formula & symmetry & system & expt. & method & result \\
\hline
rhombohedral Al1 In1 P2 & R3m, no. 160 & +3% (11$\bar{2}$0) biaxial strain, out-of-plane dimension fixed & Al1 In1 P2 (alloy, F-43m): refractive index = 2.9251 (film, at 1735.21 nm, spectroscopic ellipsometry at 1.735 µm) & DFT-r2SCAN & lowest q = 0 optical phonon frequency ν$_{opt}$ (minus sign if imaginary) 52.23 cm^-1; mean electronic dielectric constant ε$_{∞}$ 8.637; static refractive index n(0) averaged over directions 2.939 \\
Ruddlesden–Popper K$_{3}$Cd$_{2}$F$_{7}$ & - & - & - & PET-MAD-S 1.6 (machine-learned potential) & lowest q = 0 optical phonon frequency ν$_{opt}$ (minus sign if imaginary) -32.73 cm^-1 \\